Calculated properties

W2OF8 (C2/m)
functional: rVV10
lowest optical phonon at the zone centre (negative if imaginary): 33.96 cm⁻¹

wolframite-type zinc tungstate (010)/cubic strontium telluride (100) interface
functional: r²SCAN+rVV10
work of separation: 0.93 J/m²
shortest distance across: 2.65 Å
interface dipole: 0.43 eV

vasilite (Pd16S7)
functional: r2SCAN
shear modulus: 35 GPa
Young's modulus: 97 GPa

argyrodite Li6O(PO4)Br
functional: r²SCAN shifted to the HSE06 gap
onset of direct absorption at 10 per μm: 8.05 eV
direct absorption at 589 nm: 0.00 per μm
efficiency of an ideal solar cell 0.5 μm thick by direct absorption: 0.0 %

NiSiO3 (nickel metasilicate) (R-3), lattice parameters set to NiGeO3 values
functional: HSEsol
calculated band gap: 4.70 eV

FePt2 (Cmcm)
functional: r2SCAN
sizes of spin moments (with spin-orbit coupling, Fe): 3.42 μB
sizes of spin moments (with spin-orbit coupling, Pt): 0.38 μB
net spin moment (with spin-orbit coupling): 4.05 μB per formula unit

SrAsH (P21/m)
functional: r2SCAN
energy above hull: 0.0 meV/atom
cohesive energy: 3.21 eV/atom
density: 4.04 g/cm³

MgMnO2 (R-3m)
functional: r²SCAN+U
energy above hull: 18 meV/atom
density: 4.55 g/cm³

Mg3CdSTe3 (R3m)
functional: r²SCAN+D3(BJ)-ATM
lowest optical phonon at the zone centre (negative if imaginary): 49.49 cm⁻¹
mean electronic relative permittivity: 5.267
long-wavelength refractive index (mean over directions): 2.295
birefringence (extraordinary less ordinary index): -0.046

Zn2TeSe (P3m1)
functional: GW (G0W0@r²SCAN)
calculated band gap: 1.85 eV
measured: ZnSe0.5Te0.5 (alloy, F-43m): band gap = 2.12 eV

Rb2Al2P2S9 (Pmn21)
functional: r²SCAN+rVV10
formation energy: -0.98 eV/atom

Pd3Zn (I4/mmm)
functional: r2SCAN
magnetic moment: 0.07 μB/atom

Y3HfIr4 (P4/mmm)
functional: r2SCAN
states at the Fermi level per eV per atom of its element (Y 4d): 0.19
states at the Fermi level per eV per atom of its element (Hf 5d): 0.38
states at the Fermi level per eV per atom of its element (Ir 5d): 0.38

Pb4BiSbBr2 (P2/m)
functional: PBEsol
volume: 32.9 Å³/atom

BaSr3Ge2 (Pmc21), holes
functional: r²SCAN+SOC
remark: The undoped crystal's own electrons and holes change the coefficient by 10 μV/K or more up to 10¹⁸ per cm³ at 600 K and up to 10¹⁹ at 900 K, and the second set's often at heavier doping and lower temperature too. Those values, of which some even have their sign reversed, hang on the gap, and on giving electrons and holes the same relaxation time. r2SCAN usually makes a gap too narrow. HSE06 gives these bands a gap of 0.54 eV
Seebeck coefficient at 300 K (doping 1e+18 per cm³): 418 μV/K
Seebeck coefficient at 300 K (doping 1e+19 per cm³): 227 μV/K
Seebeck coefficient at 300 K (doping 1e+20 per cm³): 77 μV/K

Ge3Sn3C2 (Cm)
functional: PET-OMat-S (machine-learned potential)
lowest optical phonon at the zone centre (negative if imaginary): 42.51 cm⁻¹

C12H8BrFO (Cc)
functional: r²SCAN+rVV10
energy above hull: 252 meV/atom
cohesive energy: 5.19 eV/atom
density: 1.80 g/cm³

CoCu2In3 (Cmmm), (010) surface
functional: r2SCAN
surface energy: 1.14 J/m2

SrInGaF6 (P312)
functional: r2SCAN
remark: has imaginary modes; without LO-TO splitting
highest zone-center phonon: 503 cm-1

CaMn3V4O12 (C2/m), inner-shell 2p3/2 electrons of V atoms
functional: r²SCAN+U
remark: The crystal has few states at the Fermi level, so the lifted electron may raise that level in the supercell, and the energy with it. In r2SCAN such crystals' lines lay up to 0.8 eV above those with the electron taken out
binding energy from the Fermi level: 514.72 eV

Nb3Ir (Pm-3n), Ag substituting for Ir, 1 in 8
functional: r2SCAN
lattice constant a: 5.159 Å
mean distance from the doped site to its 12 nearest neighbours: 2.926 Å
change in volume per atom: 0.549 %

Ni3Sb (I4/mmm)
functional: HSE06
volume: 12.5 Å³/atom
measured: Ni3Sb (Pmmn): volume = 13.02 Å³/atom (diffraction)

α-gold monoselenide
functional: r²SCAN+SOC
remark: The undoped crystal's own electrons and holes change the coefficient by 10 μV/K or more up to 10²¹ per cm³ at 300 K, up to 10²¹ at 600 K and up to 10²¹ at 900 K, and the second set's often at heavier doping and lower temperature too. Those values, of which some even have their sign reversed, hang on the overlap, and on giving electrons and holes the same relaxation time. r2SCAN can close a real gap. HSE06 gives these bands no gap
undoped Seebeck coefficient with scattering by density of states (300 K): -19 μV/K
undoped Seebeck coefficient with scattering by density of states (600 K): -23 μV/K
undoped Seebeck coefficient with scattering by density of states (900 K): -26 μV/K

Sc5Zn4Al (P4/mmm)
functional: OFR2
density of states within about 0.2 eV of the Fermi level: 0.747 states/eV per atom

Rb2HfTe2F (P-3m1)
functional: r²SCAN+rVV10
remark: the magnetic order is undecided
magnetic moment: 0.03 μB/atom

a-Zn20Sn20O60, Cl at an interstitial site (Cl_i), average over sites
functional: HSE06
remark: this method failed its lab check; a learned potential made the glass
effective correlation energy U (charge 0): -0.82 eV

SrPtIn6 (P4/mmm), (100) face, top layer SrPtIn2, then 4 In and, on the other side, top layer 4 In, then SrPtIn2
functional: r2SCAN
mean surface energy: 0.69 J/m²
mean tensile surface stress averaged over directions: 1.4 N/m

Ti4RuIr3 (Fmmm)
functional: r2SCAN
resistivity times mean free path along worst axis: 11.8 ×10⁻¹⁶ Ω m²

tetragonal AlInAs2 (112) [zincblende (110)] on cubic germanium (110), lattice match 2
functional: HSE06
remark: not checked against measurements
valence offset (film less substrate): -0.67 eV
conduction offset (film less substrate): 0.03 eV

orthorhombic YGe (010)/orthorhombic yttrium monosilicide (010) interface, lattice match 3
functional: r²SCAN+rVV10
work of separation: 2.45 J/m²
shortest distance across: 2.96 Å
contact potential: 0.0934 eV

Rb2SrZn2S4 (C2/m)
functional: r²SCAN+rVV10 shifted to the HSE06 gap
refractive index at long wavelengths: 2.05
electronic permittivity: 4.21
refractive index at 589 nm: 2.12
birefringence at long wavelengths: 0.050
birefringence at 589 nm: 0.055
Abbe number: 19

FrYbTe2 (R-3m)
functional: r²SCAN+rVV10
electrons per atom (filled shells, Yb 5d): 1.9
electrons per atom (filled shells, Yb 4f): 13.4
band centre from the Fermi level (filled shells, Yb 4f): -1.21 eV
electrons per atom (filled shells, Te 5s): 1.7
band centre from the Fermi level (filled shells, Te 5s): -10.02 eV
electrons per atom (filled shells, Te 5p): 4.7